Calculated properties

r²SCAN predicts that Y2AsS (R-3m, no. 166) has a modulus of rigidity of 58.7 GPa, a tensile modulus of 144 GPa, a Poisson ratio (ν) of 0.23, a D_calc of 5.16 g/cm^3, a bulk modulus B of 88.0 GPa and a universal anisotropy index (5G_V/G_R + K_V/K_R − 6) of 0.68.

HSE predicts that Rb2ZnH4 (1 0 0) (Pnma, no. 62) (Rb-terminated, with H beneath, from the bulk band edges) has a surface electron affinity χ of -0.28 eV.

In experiments on SrFe2As2 (I4/mmm), the Debye temperature is 245 K (in the distorted spin-density-wave phase, from the low-temperature heat capacity, on a single crystal). r²SCAN predicts that strontium iron arsenide (I4/mmm, no. 139) has a B/G of 1.88, a longitudinal wave speed c_L of 4.25 km/s, a S-wave velocity V_S of 2.37 km/s, a Debye sound velocity v_D of 2.64 km/s, a Debye temperature of 290 K and a minimum lattice thermal conductivity κ_min of 0.68 W/m-K.

r²SCAN gives a-Fe–Ta–Si–P (56 at.% Fe, 10 at.% Ta, 16 at.% Si and 18 at.% P) (remark: a learned potential made the glass) a harmonic heat capacity at 500 K of 0.402 kJ/(kg K) and a harmonic heat capacity at 600 K of 0.407 kJ/(kg K).

r²SCAN gives Ti6GaSn (Pm-3, no. 200) an unsigned on-site spin magnetic moment (Ti, w/ SOC) of 0.78 Bohr magnetons and a total spin magnetization with SOC of 6.85 μB per formula unit.

r2SCAN+rVV10 gives RbNaYCl5 (C2/c, no. 15) a closest Na–Cl contact distance of 2.61 Å, a closest Y–Cl contact distance of 2.62 Å and a closest Rb–Cl contact distance of 3.22 Å.

rVV10 predicts that WMo2S2Se4 (Cm, no. 8) ([010] axis strained uniaxially by -1.2%) has a volume per atom of 20.3 Å³ per atom.

HSE predicts that Ca2InSnN (P4/mmm, no. 123) has a theoretical E_gap with SO coupling of 0.00 eV.

r²SCAN gives RuPt5 (P4/mmm, no. 123) an unscreened Drude plasma frequency ħω_p of 6.69 eV, a minimum unscreened ħω_p over polarizations of 5.72 eV, a localized surface plasmon resonance quality factor −ε_1/ε_2 at 633 nm of 1.0, a percentage of solar radiation absorbed by an opaque slab of 19 %, a T_vis of a 10 nm film of 15 % and a hyperbolic window width of 0.00 eV.

r2SCAN+rVV10 with HSE06 band edges predicts that Fm-3m NbN(100) on top of P3_121 Te(10-10) (remark: this method failed a lab check: a barrier's change between two metals on one substrate) has a Schottky barrier to the conduction band of 0.416 eV and a Schottky barrier to the valence band of -0.00473 eV.

LAK predicts that rock-salt hafnium(III) nitride has a DOS near E_F (about ±0.4 eV) of 0.287 states/eV per atom.

r²SCAN predicts that a B–B defect pair (B_Si–B_Si) in β-trisilicon tetranitride (remark: the host may rearrange around B_Si–B_Si(+1); the host may rearrange around B_Si–B_Si(0)) has a (1+/0) charge transition level above the VBM of 0.04 eV.

When MnTiO3 (R-3) is measured, the density is 4.54 g/cm³ (pyrophanite) and a = 5.137 Å (ilmenite, 298 K). r²SCAN predicts that pyrophanite (manganese metatitanate) has a D_calc of 4.662 g/cm^3, a mean nearest-neighbour (NN) spacing of 1.920 Å, a unit-cell edge length a of 5.117 Å, a lattice constant c of 14.21 Å and an average distance from the Ti site to its 6 nearest neighbors of 1.986 Å.

Measurements on NaSi3BO8 (P-1) find a = 7.839, b = 12.373, c = 6.807 Å (triclinic feldspar, B ordered in T1o, single crystal, 300 K, C-1 setting, single-crystal X-ray diffraction, on the paper's own axes). optB88-vdW gives reedmergnerite (NaSi3BO8) a unit-cell edge length a of 6.848 Å, a lattice parameter b of 7.210 Å, a lattice constant c of 7.474 Å, an angle between the b and c axes of 115.65 degrees, an angle between the a and c axes of 100.66 degrees and a lattice angle γ of 106.85 degrees.

r²SCAN gives Ti3Co2Zn3 (P-62m) an unscreened Drude plasma frequency ħω_p of 3.24 eV, a minimum unscreened ħω_p over polarizations of 2.86 eV, a lowest plasmon energy of 15.01 eV, a percentage of solar radiation absorbed by an opaque slab of 41 %, a T_vis of a 10 nm film of 17 % and a hyperbolic window width of 0.00 eV.

PET-OMat-S (machine-learned potential) predicts that the (101) surface of V8Au (I4/mmm) (8.7 Å film) has an E_surf of 2.43 J/m^2.